Computed values

## CdGeN2 (R-3m), on the lattice of ZnGeN2
HSE06@PBE results
calculated smallest valence-to-conduction band gap at the same k-point: 2.744 eV

## Ru3RhGe4 (R3)
r²SCAN results
atomic volume: 14.4 Å3/atom

## Ba2GeS3F2 (Pnma)
r²SCAN results
calculated band gap: 3.07 eV

## LuAcS3 (Pnma)
an optimally tuned hybrid (PBE-based) results
tuned short-range Hartree–Fock exchange fraction: 32.5 %
spatial spread of the Wannier orbital on which the hybrid functional is tuned: 2.33 Å²

## Li3Pt2H12 (P-4m2)
r²SCAN results
atomic volume: 8.2 Å3/atom

## KLaSiSe4 (P21)
r2SCAN+rVV10 results
E_f: -1.50 eV per atom

## Ag3(SeO4)Cl (P-43m)
r²SCAN results
static dielectric constant ε0: 11.9

## palladium gallium iodide PdGa2I8 (C2/m)
rev-vdW-DF2 results
atomic volume: 38.9 Å3/atom
experiment: volume 39.67 Å³/atom (diffraction)

## strontium scandium chloride SrScCl5 (P21/c)
r²SCAN results
crystallographic density Dx: 2.66 g/cm^3
energy above the convex hull of competing phases: 27 meV per atom
cohesion energy: 4.35 eV per atom

## ordered Ga0.5Al0.5Sb (P-4m2), +3% axial strain in the [110] direction
LDA results
remark: without LO-TO splitting
maximum zone-center phonon frequency (no LO-TO splitting): 328 1/cm

## bismuth iodide (C2/m)
r2SCAN+rVV10 results
E_f: -0.47 eV per atom
experiment: BiI3 (R-3): formation enthalpy -150 kJ/mol (298 K)

## silicon containing 10^17.5 gallium atoms per cm³ and grown at 1100 °C
VASP (PBEsol with hybrid band edges) results
log₁₀ of the free-hole density nh in cm⁻³: 17.44
acceptor depth: 0.0431 eV

## CuAu-I Ga0.5Al0.5As, biaxially strained by +1.2% in the (110) plane
PET-MAD-S 1.6 (machine-learned potential) results
strain energy: 2.059 meV per atom
average in-plane stress (σxx + σyy)/2 (tensile > 0): 1.208 GPa

## ordered MgTe0.2Se0.6S0.2 (P1)
r²SCAN results
r2SCAN high-frequency relative permittivity: 4.36

## Y5Co2 intermetallic (C2/c)
GGA-PBE results
crystallographic density Dx: 5.32 g/cm^3
energy above the convex hull of competing phases: -5 meV per atom
cohesion energy: 4.58 eV per atom
density of states at the Fermi level: 1.28 per eV per atom

## lutetium zirconium telluride LuZrTe (P4/nmm), (001) face
r2SCAN+rVV10 results
electron work function: 3.10 eV

## barium zinc thorium oxide BaZn2ThO5 (P4/mmm)
r²SCAN results
crystallographic density Dx: 7.80 g/cm^3
energy above the convex hull of competing phases: 43 meV per atom
cohesion energy: 5.52 eV per atom

## rocksalt rubidium bromide, at 4.5 gigapascals
GGA-PBE results
bulk modulus B0: 32 GPa
experiment: RbBr (NaCl structure, Fm-3m) at ambient pressure: bulk modulus 13 GPa (298 K, adiabatic)

## lithium iodide LiI3 (P-62c)
r2SCAN+D4 results
lowest optical phonon frequency at Γ: -22 1/cm
highest zone-centre vibrational wavenumber excluding the longitudinal-optical (LO) shift: 224 1/cm

## defect chalcopyrite CdGa2S4 (I-4)
r²SCAN results
calculated Kane energy at the minimum direct band gap: 9.41 eV
calculated absorption onset relative to the band gap: 0.04 eV

## aluminum thallium sulfide AlTlS2 (P63/mmc), substitutional Mn impurity at the Al site (Mn(Al)), on 1 of 8 sublattice sites
optB88-vdW results
remark: doubtful: it includes the strain energy of another functional's geometry
ΔE_sub: 1.53 eV

## ordered Ga0.5Al0.5N (R3m), at 4.5 gigapascals
GLLB-SC results
average electron effective mass: 0.25 mₑ

## LaSeF (P-6m2), temperature: 300
Boltzmann equation in PET-MAD, on a structure that the potential relaxed and DFT didn't results
relative weight of the Wigner coherence term in κ_lat at 300 K (BTE with an ML interatomic potential): 1 %
4ph share of the total scattering rate of heat-carrying phonons at 300 K (phonon BTE with an ML potential): 13 %
phonon mean free path at 50% cumulative lattice thermal conductivity at 300 K (BTE, machine-learning potential): 23.6 nm

## copper zinc gallium telluride CuZn2GaTe4 (I-42m)
r2SCAN with spin-orbit coupling results
split-off energy Δ0 at the VBM in r²SCAN: 0.622 eV
r2SCAN spin splitting at the valence band maximum: 0.000 meV
valence-band-edge Rashba constant calculated with r²SCAN: 0.07 eV Å
fraction of the valence-band-edge spin texture along a single axis (r2SCAN): 50 %
overall single-axis fraction of the VBM spin texture (r2SCAN): 50 %

## zinc(II) selenide
GGA-PBEsol results
atomic volume: 22.4 Å3/atom
experiment: volume 22.55 Å³/atom (diffraction)

## cerium monophosphide (Fm-3m), spin-paired calculation
r2SCAN+rVV10 results
atomic volume: 24.0 Å3/atom
experiment: CeP (Fm-3m): volume 25.63 Å³/atom (diffraction)

## lead bromofluoride (P4/nmm)
r2SCAN+rVV10 results
crystallographic density Dx: 7.74 g/cm^3
energy above the convex hull of competing phases: -44 meV per atom
cohesion energy: 3.71 eV per atom

## aluminium nitride
GGA-PBEsol results
static dielectric constant ε0: 8.5
experiment: static permittivity 8.5 (2H)

## RbTi(CO3)2 (P-4n2)
r2SCAN+rVV10 results
E_f: -1.99 eV per atom

## LiCoSeS (P3m1)
HSE06 results
calculated direct gap Eg^dir: 2.20 eV

## LaBi3 intermetallic (Pm-3m)
TPSS results
lowest ω_opt(Γ) (< 0 if imaginary): 73.55 1/cm

## AlB2-type VB2 (P6/mmm), at 15 GPa
GGA-PBEsol results
Debye temperature (elastic): 1228 K
experiment: VB2 (P6/mmm) at ambient pressure: Debye temperature 850 K (calorimetric, low-temperature specific heat)